First-principles data

Calculations on marcasite CrSb2 with r2SCAN+rVV10 yield a volume of 23.1 Å³ per atom. Experimentally, it has a volume of 22.59 Å³/atom (diffraction).
Calculations on Na3ScBr6 [Fm-3m] with r2SCAN+rVV10 yield a density of 3.15 g/cm³, an energy above competing phases of 167 meV/atom and a cohesive energy of 3.35 eV/atom.
With rev-vdW-DF2, we obtain for a sheet of Hf3ZrS5Se3 [Pm] (2 layers) a hole mass (harmonic mean over directions) of 0.204 m_e.
With DFT-PBE, we obtain for F2 Mg1 [P-4m2, tetragonal] a calculated least direct gap of 6.67 eV. In experiments on F2 Mg1 (P42/mnm), the band gap is 12.2 eV.
With GFN1-xTB (tight binding), we obtain for diamond (C) (+0.8% axial strain in the [001] direction) a mean electron effective mass of 0.37 electron masses. Measurements on unstrained C (diamond, Fd-3m) find an electron mass of 0.386 m_e (single crystal, conductivity, time-resolved cyclotron resonance).
Calculations on Co1 F6 Li1 Pd1 [P-31c, trigonal] with DFT-r2SCAN yield a density of 4.80 g/cm³, an energy above competing phases of 34 meV/atom and a cohesive energy of 3.88 eV/atom.
With DFT-r2SCAN, we obtain for Li2 Si1 [R-3m, rhombohedral] a formation energy of -0.23 eV per atom.
With DFT-r2SCAN, we obtain for La2 Li1 O6 Ta1 [I4/m, tetragonal] a volume of 12.6 Å³ per atom.
With DFT-r2SCAN, we obtain for Os1 Zn1 [R-3m, rhombohedral] a density of 15.15 g/cm³, a cohesive energy of 4.73 eV/atom and a states at Fermi level of 0.54 per eV per atom.
Calculations on B1 Ho1 Mo1 S1 [P63mc, hexagonal] with DFT-PBE yield a shear modulus of 79 GPa and a Young's modulus of 199 GPa.
Calculations on Li2Sr4Mg6N7 [P3m1] with r2SCAN+rVV10 yield a density of 3.52 g/cm³ and a states at Fermi level of 0.075 per eV per atom.
With r2SCAN, of the electrons alone, at long wavelengths, we obtain for Al1 Li1 O2 [Fmm2, orthorhombic] a refractive index of 1.532 and a birefringence of 0.058. When Al1 Li1 O2 (phase not stated) is measured, the refractive index is 1.6038 (at 589 nm, least principal value).
Calculations on Ag1 Cl4 Nd1 [I41/a, tetragonal] with DFT-r2SCAN yield a formation energy of -1.97 eV per atom.
With DFT-r2SCAN, we obtain for WO3 [P63] a calculated band gap of 2.72 eV. In the lab, WO3 (P21/c) shows a band gap of 2.6 eV.
Calculations on In1 Li1 Se2 [R-3m, rhombohedral] with DFT-PBEsol yield a lowest optical phonon at the zone centre (negative if imaginary) of 79.78 cm⁻¹.
Calculations on Br1 I1 N2 Ti2 [Pmm2, orthorhombic] with DFT-r2SCAN yield a net magnetic moment of 0.00 μB per atom.